First-principles data

compound	symmetry	method	result	experiment
La6TcBr10	P-1	r2SCAN+rVV10 shifted to the HSE06 gap	long-wavelength refractive index 2.56; high-frequency relative permittivity 6.55; refractive index at a wavelength of 589 nm 2.49; Δn (long-wavelength limit) 0.141; optical anisotropy Δn (589 nm) 0.359; direct absorption onset at α = 1 μm⁻¹ 0.94 eV	-
CaAg6F8	R-3	r2SCAN shifted to the HSE06 gap	long-wavelength refractive index 1.82; high-frequency relative permittivity 3.30; refractive index at a wavelength of 589 nm 1.87; Δn (long-wavelength limit) 0.009; optical anisotropy Δn (589 nm) 0.005; direct absorption onset at α = 1 μm⁻¹ 2.76 eV	-
MnHCl4	C2/c	r2SCAN+U+rVV10 shifted to the HSE06 gap	long-wavelength refractive index 1.93; high-frequency relative permittivity 3.73; refractive index at a wavelength of 589 nm 2.00; Δn (long-wavelength limit) 0.291; optical anisotropy Δn (589 nm) 0.618; direct absorption onset at α = 1 μm⁻¹ 1.82 eV	-
KAgBeCl4	P21/m	r2SCAN+rVV10 shifted to the HSE06 gap	long-wavelength refractive index 1.73; high-frequency relative permittivity 3.00; refractive index at a wavelength of 589 nm 1.75; Δn (long-wavelength limit) 0.029; optical anisotropy Δn (589 nm) 0.030; Vd 48	-
C7H9Cl4Hg2NO	P-1	r2SCAN+rVV10 shifted to the HSE06 gap	long-wavelength refractive index 1.82; high-frequency relative permittivity 3.33; refractive index at a wavelength of 589 nm 1.87; Δn (long-wavelength limit) 0.189; optical anisotropy Δn (589 nm) 0.205; Vd 26	-
TiCl3	C2/c	r2SCAN+U+rVV10 shifted to the HSE06 gap	long-wavelength refractive index 1.93; high-frequency relative permittivity 3.74; refractive index at a wavelength of 589 nm 2.00; Δn (long-wavelength limit) 0.138; optical anisotropy Δn (589 nm) 0.186; direct absorption onset at α = 1 μm⁻¹ 2.67 eV	TiCl3 (P63/mcm): refractive index 1.85 (at 700 nm, optical interference during film growth)
MgNiP4O12	C2/c	r2SCAN+U shifted to the HSE06 gap	long-wavelength refractive index 1.61; high-frequency relative permittivity 2.60; refractive index at a wavelength of 589 nm 1.62; Δn (long-wavelength limit) 0.025; optical anisotropy Δn (589 nm) 0.026; Vd 78	-
SrHfS3	R-3	r2SCAN+rVV10 shifted to the HSE06 gap	long-wavelength refractive index 2.38; high-frequency relative permittivity 5.68; refractive index at a wavelength of 589 nm 2.53; Δn (long-wavelength limit) 0.024; optical anisotropy Δn (589 nm) 0.031; Vd 12	-
NaMgPO4	Pnma	r2SCAN shifted to the HSE06 gap	long-wavelength refractive index 1.57; high-frequency relative permittivity 2.46; refractive index at a wavelength of 589 nm 1.58; Δn (long-wavelength limit) 0.013; optical anisotropy Δn (589 nm) 0.013; Vd 84	-
Rb3HgZn2F9	P-3m1	r2SCAN shifted to the HSE06 gap	long-wavelength refractive index 1.55; high-frequency relative permittivity 2.42; refractive index at a wavelength of 589 nm 1.57; Δn (long-wavelength limit) 0.003; optical anisotropy Δn (589 nm) 0.003; Vd 56	-
C12H10N2PtS2	C2/c	r2SCAN+rVV10 shifted to the HSE06 gap	long-wavelength refractive index 2.26; high-frequency relative permittivity 5.10; Δn (long-wavelength limit) 0.890; optical anisotropy Δn (589 nm) 2.597; direct absorption onset at α = 1 μm⁻¹ 1.58 eV	-
PbBe2(BO3)2	P-1	r2SCAN shifted to the HSE06 gap	long-wavelength refractive index 1.82; high-frequency relative permittivity 3.31; refractive index at a wavelength of 589 nm 1.85; Δn (long-wavelength limit) 0.051; optical anisotropy Δn (589 nm) 0.054; Vd 40	-
Na2YMoO4(PO4)	Ibca	r2SCAN shifted to the HSE06 gap	long-wavelength refractive index 1.73; high-frequency relative permittivity 3.01; refractive index at a wavelength of 589 nm 1.76; Δn (long-wavelength limit) 0.046; optical anisotropy Δn (589 nm) 0.049; Vd 39	-
W3MoSe4S4	P-6m2	r2SCAN+rVV10 shifted to the HSE06 gap	long-wavelength refractive index 3.45; high-frequency relative permittivity 11.9; refractive index at a wavelength of 589 nm 4.35; Δn (long-wavelength limit) 0.722; optical anisotropy Δn (589 nm) 1.624; direct absorption onset at α = 1 μm⁻¹ 1.99 eV	-
CaCu2S2	P-3m1	r2SCAN shifted to the HSE06 gap	long-wavelength refractive index 2.61; high-frequency relative permittivity 6.80; refractive index at a wavelength of 589 nm 2.81; Δn (long-wavelength limit) 0.053; optical anisotropy Δn (589 nm) 0.071; direct absorption onset at α = 1 μm⁻¹ 2.52 eV	-
Ba2CoBr6	P2_1/c	r2SCAN+U+rVV10 shifted to the HSE06 gap	long-wavelength refractive index 1.89; high-frequency relative permittivity 3.58; refractive index at a wavelength of 589 nm 1.93; Δn (long-wavelength limit) 0.018; optical anisotropy Δn (589 nm) 0.018; Vd 31	-